Calculated properties

Cu<sub>5</sub>PtPd<sub>2</sub> (space group I4/mmm) by DFT-r2SCAN => bulk modulus K 181 GPa
CuLaO<sub>3</sub> (space group Fd-3m) by r²SCAN+U => bulk modulus K 136 GPa
CoCaO<sub>2</sub> (space group P6<sub>3</sub>mc) by r²SCAN+U => bulk modulus K 115 GPa
VTi<sub>2</sub>Se<sub>4</sub> (space group Cm) by DFT-r2SCAN => bulk modulus K 66 GPa
Co5Pt2 (space group C2/m) by DFT-r2SCAN => bulk modulus K 218 GPa
SnZrS<sub>3</sub>Se (space group Cm) by rVV10 => bulk modulus K 33 GPa
AlNaSe<sub>2</sub> (space group I4/mcm) by optPBE-vdW => bulk modulus K 30 GPa
PtTe (space group R-3m) by r²SCAN+D4 => bulk modulus K 65 GPa
germanium disulphide (GeS<sub>2</sub>) (space group I-42d) by MACE-MPA-0 (machine-learned potential) => bulk modulus K 22 GPa [experiment: GeS2 (amorphous): bulk modulus 13.5 GPa]
MoNiRhPt (space group I-4m2) by DFT-r2SCAN => bulk modulus K 282 GPa
GaHgCdAgTe<sub>4</sub> (space group I-4) by DFT-PBEsol => bulk modulus K 45 GPa
GaNbRh<sub>2</sub> (space group P4/mmm) by DFT-r2SCAN => bulk modulus K 230 GPa
In<sub>4</sub>Ac (space group Imma) by r²SCAN+rVV10 => bulk modulus K 54 GPa
Rh<sub>7</sub>Ti<sub>4</sub>Si<sub>6</sub> (space group Im-3m) by DFT-r2SCAN => bulk modulus K 208 GPa
RhAgW<sub>2</sub> (space group Pmm2) by DFT-PBEsol => bulk modulus K 270 GPa
Sn3Se3S (space group P21/m) by r²SCAN+rVV10 => bulk modulus K 34 GPa
MnP-type cobalt monophosphide by optB88-vdW => bulk modulus K 185 GPa
GaCrRh<sub>2</sub> (space group Fm-3m) by DFT-r2SCAN => bulk modulus K 207 GPa
Na2Zn(PO4)(OH) (space group P21/c) by DFT-r2SCAN => bulk modulus K 56 GPa
NiZr<sub>2</sub>AsP (space group P6<sub>3</sub>/mmc) by DFT-r2SCAN => bulk modulus K 159 GPa
Ti3Ir2Cu (space group Cmmm) by DFT-r2SCAN => bulk modulus K 211 GPa
3C-SiC (space group F-43m) by DFT-r2SCAN => bulk modulus K 227 GPa [experiment: bulk modulus 221 GPa (zinc-blende (B3, 3C), powder, 300 K, in situ synchrotron XRD)]
Be<sub>7</sub>SiN<sub>6</sub> (space group Pmm2) by DFT-r2SCAN => bulk modulus K 223 GPa
Ir<sub>4</sub>La<sub>2</sub>GeAs<sub>3</sub> (space group P-4m2) by DFT-r2SCAN => bulk modulus K 164 GPa